DFT results

Calculations on Be(0001) deposited on LaInO$_{3}$(010) with r2SCAN+rVV10 (remark: the interface didn't stay intact) yield a spacing of 0.63 Å.
Calculations on the point defect Cl$_{Tl}^{0}$ in orthorhombic Br3 Cl1 Pd1 Tl2 (Amm2) (28-atom cell) with DD-PBE0 yield a calculated widest gap near the Fermi level of 2.096 eV and a calculated gap between filled and empty levels of 2.096 eV.
With HSE06, we obtain for a nearest-neighbor Mg$_{Al}$–Ca$_{La}$ pair in rhombohedral perovskite lanthanum aluminate (remark: a level of Ca_La–Mg_Al may be missing) a binding energy (positive if they attract) (Ca_La(0) + Mg_Al(0) → Ca_La–Mg_Al(0)) of 0.66 eV.
With r²SCAN, we obtain for monoclinic Al2 Ca4 O11 Si2 (C2) a volume of 10.8 Å³ per atom.
Calculations on CsCl-type LuPd (Pm-3m) with r²SCAN yield a volume of 19.9 Å³ per atom. Experimentally, LuPd (Pm-3m) has a volume of 19.91 Å³/atom (diffraction).
With r2SCAN+rVV10, we obtain for rhombohedral Bi3 Cs3 S8 Sn1 (R$\bar{3}$m) an electron density of states mass of 0.52 m_e, an effective density of conduction states at 300 K of 9.3e+18 per cm³, a distance to the next conduction band of 0.60 eV, a hole mass of 1.6 m_e, a hole density of states mass of 4.1 m_e and an effective density of valence states at 300 K of 2.1e+20 per cm³.
With PBEsol+DMFT, we obtain for cubic Ge1 Ta1 Ti2 (Fm$\bar{3}$m) a largest lasting moment of a d shell in the paramagnet of 0.096 μB, a largest instantaneous moment of a d shell of 1.623 μB and a mass enhancement of the quasiparticles of 1.123.
With r2SCAN+rVV10, we obtain for a MoC(10$\bar{1}$1)/rhombohedral MoS$_{2}$(0001) junction (remark: this method failed a lab check: work of separation) a work of separation of 1.38 J/m².